Sn$_{2}$Pb$_{2}$Se$_{2}$TeS [P4/mmm], 1:1 superlattice / PBEsol / heat of formation -0.42 eV atom⁻¹
K2PtI6 [Fm-3m] / r²SCAN+rVV10 / ρ 5.02 g/cm³ / cohesive energy 2.71 eV atom⁻¹; vs observed: density = 4.96 g/cm³ (298 K)
TiFeNiPt [P4/mmm] / LDA / ρ 12.18 g/cm³ / N(E$_{F}$) 0.78 per eV per atom
LiMg$_{2}$Au [Fm-3m] / r2SCAN / energy width ΔE of the transparent range above the lowest plasmon resonance 0.00 eV / width of the photon-energy interval showing hyperbolic behaviour 0.00 eV / chroma in the L*a*b* color space 51 / CIELAB lightness 90 / CIE a* -5 / color coordinate b* 50
TiMoCN [P3m1], +1% uniaxial strain along [1-100] / r2SCAN / density of states N(E) averaged over approximately E$_{F}$ ± 0.2 eV 0.345 states/eV per atom
TlMnF4·H2O [C2/c] / r²SCAN+U / V/N 12.6 A^3/atom; vs observed: volume = 12.66 Å³/atom (diffraction)
AgAlSi [P4/nmm] / PBE+D3(BJ) / heat of formation 0.15 eV atom⁻¹
Cs$_{3}$MnCl$_{6}$ [P2$_{1}$/c] / PBE / V/N 36.3 A^3/atom
Li$_{2}$(OH)Cl [Pmma] / r²SCAN+rVV10 / ρ 1.98 g/cm³ / decomposition energy ΔE$_{d}$ (compound minus competing phases) 10 meV atom⁻¹ / cohesive energy 3.79 eV atom⁻¹
body-centered cubic Nb, ε$_{biax}$ = +1.5% in the (001) plane, all other strains zero / PBE / resistivity–mean free path product in the basal plane 3.953 10⁻¹⁶ Ω m² / ρλ product along [001] 3.884 10⁻¹⁶ Ω m²
1T-TaS2 [P-3m1], at 8 GPa / LDA / V/N 16.1 A^3/atom; vs observed: TaS2 (Fmm2) at ambient pressure: volume = 35.06 Å³/atom (diffraction)
Lu$_{2}$Mn$_{2}$O$_{5}$ [Cmcm], double counting: following, kelvin: 600 / PBEsol+DMFT at 600 K, paramagnetic / E$_{g}$ (DMFT, paramagnetic) 3.9 eV / DMFT long-time local moment along one axis in the paramagnetic state, maximum over sites 4.8 μ_B / maximum root-mean-square z component of the instantaneous local moment in DMFT 4.85 μ_B
Tl$_{5}$BrF$_{4}$ [P4] / r²SCAN+rVV10 / ρ 8.60 g/cm³ / decomposition energy ΔE$_{d}$ (compound minus competing phases) 77 meV atom⁻¹ / cohesive energy 3.30 eV atom⁻¹
SbAsO$_{4}$ [P2$_{1}$/m] / r2SCAN / ρ 4.72 g/cm³ / decomposition energy ΔE$_{d}$ (compound minus competing phases) 21 meV atom⁻¹ / cohesive energy 4.17 eV atom⁻¹
Ir$_{2}$Sn$_{3}$Bi$_{3}$ [R-3] / r2SCAN / V/N 27.5 A^3/atom
InVI3 [R3c] / r²SCAN+U+rVV10 / maximum altermagnetic splitting ΔE$_{max}$ 0.10 eV / E(lowest non-altermagnetic order) − E(lowest altermagnetic order) 3.2 meV per magnetic atom
BaTl$_{2}$Ga$_{2}$ [I4/mmm] / anisotropic Eliashberg theory in PBEsol / anisotropic Eliashberg T$_{c}$ 0.2 K
KCdP [P4/nmm] / PBEsol (remark: doubtful) / orientationally averaged electronic relative permittivity ε$_{r}$,∞ 9.350 / long-wavelength index of refraction (isotropic average) 3.058
Li$_{2}$ZrN$_{2}$ [P-3m1], (0001)-plane biaxial strain: +0.8% / LDA / calculated band gap 1.75 eV
Ta$_{3}$Cr$_{2}$NiSi$_{3}$ [Amm2] / r²SCAN with spin-orbit coupling / mean spin-splitting energy ⟨ΔE⟩ at E$_{F}$ (r²SCAN) 41 meV
PtSbS [Pca2$_{1}$] / r2SCAN / ρ 9.24 g/cm³ / decomposition energy ΔE$_{d}$ (compound minus competing phases) 37 meV atom⁻¹ / cohesive energy 4.18 eV atom⁻¹ / N(E$_{F}$) 0.23 per eV per atom
ZrGa [I41/amd] / r2SCAN / ρ 5.72 g/cm³ / decomposition energy ΔE$_{d}$ (compound minus competing phases) 782 meV atom⁻¹ / cohesive energy 4.21 eV atom⁻¹ / N(E$_{F}$) 0.41 per eV per atom
Ba$_{2}$InVO$_{6}$ [Fm-3m] / PBEsol+U / calculated band gap 1.80 eV
Li$_{2}$NiO$_{2}$ [Immm] / r2SCAN / ρ 3.77 g/cm³ / decomposition energy ΔE$_{d}$ (compound minus competing phases) -27 meV atom⁻¹ / cohesive energy 4.38 eV atom⁻¹